Crystal; Symmetry; Functional; Lowest q = 0 optical phonon frequency ν_opt (minus sign if imaginary) [cm⁻¹]; Average linear thermal expansion coefficient at room temperature [ppm/°C]; α_⊥c(300 K) [ppm/°C]; CTE ∥ c at room temperature [ppm/°C]; Thermodynamic Grüneisen parameter γ_th at room temperature; Constant-pressure heat capacity (Cp) at room temperature [J/(mol K)]; experiment
α-LiGaO2; R-3m; PET-OMAD-S (machine-learned potential); 205.1; 14.77; 13.91; 16.50; 1.529; 79.40; LiGaO2 (Pna21): linear thermal expansion coefficient = 13.6 10⁻⁶/K (along c, 293 to 1423 K, high-temperature X-ray powder diffraction), linear thermal expansion coefficient = 10.1 10⁻⁶/K (along a, 293 to 1423 K, high-temperature X-ray powder diffraction)
trigonal AlBaHSi; P3m1; PET-OMAD-S (machine-learned potential); 142.4; 13.34; 7.612; 24.80; 1.233; 75.08; -